DFT results

r2SCAN+D3(BJ) gives PbZnTe₂ in R3m, rhombohedral (biaxial ε∥ = +2%, (0001) plane) (remark: without LO-TO splitting) a highest optical phonon frequency at Γ of 203 cm^-1.
r2SCAN meta-GGA predicts that AgTa(PO₄)₂ in C2/m, monoclinic (remark: without LO-TO splitting) has a highest optical phonon frequency at Γ of 1267 cm^-1.
DFT (PBEsol) predicts that K2GaScO4 in P2/m (remark: without LO-TO splitting) has a highest optical phonon frequency at Γ of 552 cm^-1.
DFT (PBEsol) gives Ti₃MoWAl in I4/mmm, tetragonal (remark: without LO-TO splitting) a highest optical phonon frequency at Γ of 337 cm^-1.
DFT (PBEsol) gives MoNb₂N₃ in P6₃/mmc, hexagonal (remark: without LO-TO splitting) a highest optical phonon frequency at Γ of 660 cm^-1.
r2SCAN+rVV10 gives UB₂O₆ (uranyl metaborate) in C2/c, monoclinic (remark: without LO-TO splitting) a highest optical phonon frequency at Γ of 1480 cm^-1.
HSE06 hybrid DFT predicts that Hf2Ti2O in P4/mmm (+2% uniaxial strain along [110], other dimensions held) (remark: without LO-TO splitting) has a highest optical phonon frequency at Γ of 471 cm^-1.
DFT (PBEsol) predicts that NaTe in P1̄, triclinic (remark: without LO-TO splitting) has a highest optical phonon frequency at Γ of 175 cm^-1.
MACE-MPA-0 (machine-learned potential) predicts that SrNdPd₂As₂ in Imm2, orthorhombic (remark: without LO-TO splitting) has a highest optical phonon frequency at Γ of 191 cm^-1.
DFT (PBEsol) gives Ca₂CuO₂I in R3̄m, rhombohedral (remark: without LO-TO splitting) a highest optical phonon frequency at Γ of 639 cm^-1.
r2SCAN meta-GGA predicts that Ca₂Zr₇O₁₆ in R3̄, rhombohedral (remark: without LO-TO splitting) has a highest optical phonon frequency at Γ of 786 cm^-1.
r2SCAN+rVV10 predicts that BaThBr6 in Pmma (remark: without LO-TO splitting) has a highest optical phonon frequency at Γ of 174 cm^-1.
SG4 gives SrPdP in I4₁md, tetragonal (remark: without LO-TO splitting) a highest optical phonon frequency at Γ of 316 cm^-1.
r2SCAN meta-GGA gives K7Nb(SO4)6 in R-3 (remark: without LO-TO splitting) a highest optical phonon frequency at Γ of 1258 cm^-1.
r2SCAN meta-GGA gives K₂LiCuH₄ in Fddd, orthorhombic (remark: has imaginary modes; without LO-TO splitting) a highest optical phonon frequency at Γ of 1380 cm^-1.
MACE-MPA-0 (machine-learned potential) gives Sc₄ZrFe₅ in P4/mmm, tetragonal (remark: without LO-TO splitting) a highest optical phonon frequency at Γ of 204 cm^-1.
DFT (PBEsol) predicts that CaRhSiN in P4/nmm (remark: without LO-TO splitting) has a highest optical phonon frequency at Γ of 970 cm^-1.
DFT (PBEsol) predicts that hcp indium (remark: without LO-TO splitting) has a highest optical phonon frequency at Γ of 110 cm^-1.
PET-OMAD-S (machine-learned potential) predicts that Mg₄IrCu in I422, tetragonal (at p = 5 GPa) (remark: without LO-TO splitting) has a highest optical phonon frequency at Γ of 326 cm^-1.
r2SCAN meta-GGA predicts that Ba4Cu3ScO9 in Pm-3n (remark: without LO-TO splitting) has a highest optical phonon frequency at Γ of 673 cm^-1.
r2SCAN meta-GGA predicts that Pb₃S₂Se in Immm, orthorhombic (remark: without LO-TO splitting) has a highest optical phonon frequency at Γ of 202 cm^-1.
r2SCAN meta-GGA gives δ′-Ti2N in I41/amd (remark: without LO-TO splitting) a highest optical phonon frequency at Γ of 632 cm^-1.
PET-OMAD-S (machine-learned potential) gives CsTl₂NbSe₄ in I4̄2m, tetragonal (remark: without LO-TO splitting) a highest optical phonon frequency at Γ of 313 cm^-1.
DFT (PBEsol) gives beta-lead(IV) oxide (uniaxial strain ∥ [100]: +1.5%, transverse dimensions constant) (remark: without LO-TO splitting) a highest optical phonon frequency at Γ of 598 cm^-1. In the lab, unstrained PbO2 (P42/mnm) shows a highest zone-centre phonon of 653 cm⁻¹ (Raman).
PET-OMat-S (machine-learned potential) predicts that Sn₃Cu₂AgS₈ in R3̄m, rhombohedral (remark: without LO-TO splitting) has a highest optical phonon frequency at Γ of 337 cm^-1.
r2SCAN meta-GGA predicts that SrSiO₃ (strontium metasilicate) in P2₁2₁2₁, orthorhombic (remark: without LO-TO splitting) has a highest optical phonon frequency at Γ of 1052 cm^-1.
PET-OMat-S (machine-learned potential) predicts that Co₂Al₃ in I4/mmm, tetragonal (remark: without LO-TO splitting) has a highest optical phonon frequency at Γ of 395 cm^-1.
DFT (PBEsol) predicts that TiNbVW in F-43m (at 6 GPa) (remark: without LO-TO splitting) has a highest optical phonon frequency at Γ of 255 cm^-1.
SevenNet-l3i5+D3(BJ) (machine-learned potential) gives RbAuH2S2 in Pm (remark: doubtful: it relaxed to a cell whose proportions differ from the given one's by over 8%; without LO-TO splitting) a highest optical phonon frequency at Γ of 2700 cm^-1.
r2SCAN+rVV10 gives InAsS4 in I-4 (remark: without LO-TO splitting) a highest optical phonon frequency at Γ of 411 cm^-1.
DFT (PBEsol) predicts that Fe₅Co in Cmmm, orthorhombic (remark: without LO-TO splitting) has a highest optical phonon frequency at Γ of 331 cm^-1.
r2SCAN+rVV10 gives 2H-molybdenum ditelluride (remark: without LO-TO splitting) a highest optical phonon frequency at Γ of 293 cm^-1. As measured, MoTe2 (P63/mmc) has a highest zone-centre phonon of 290 cm⁻¹ (micro-Raman).